| Element | Electron affinity (eV) |
|---|---|
| Ga | 0.30 |
| Ge | 1.23 |